Within r²SCAN, Sr4MnTe5 (R-3m) is found to have a density of 4.70 g/cm³, an energy above competing phases of 87 meV/atom and a cohesive energy of 3.84 eV/atom.

Au2InSn (P-6m2) (at the lattice parameters of Au2AgSn) was studied in r²SCAN, where its density of states within about 0.2 eV of the Fermi level equals 0.279 states/eV per atom and its mean Fermi velocity equals 11.34 10⁵ m/s.

B2 AuZn was studied in r²SCAN, where its volume equals 15.6 Å³/atom. Experiment gives AuZn (Pm-3m) a volume of 15.48 Å³/atom (diffraction).

ordered PbTe0.25Se0.75 (Pm-3m) was studied in PBEsol, where its transverse speed of sound in a polycrystal equals 1.851 km/s and its elastic Debye temperature equals 198.0 K.

LuIr3B2 (P6/mmm) (spin-unpolarized) was studied in r²SCAN, where its volume equals 13.2 Å³/atom.

Rb2Sn2Te3 (I213) was studied in PBE, where its mean electron effective mass equals 0.89 m_e.

La2TeI2 (R-3m) was studied in r²SCAN+rVV10, where its density equals 5.65 g/cm³, its energy above competing phases equals -4 meV/atom and its states at Fermi level equals 0.50 per eV per atom.

Within r²SCAN, Co5Be4P (R-3m) is found to have a net magnetic moment of 0.00 μB/atom.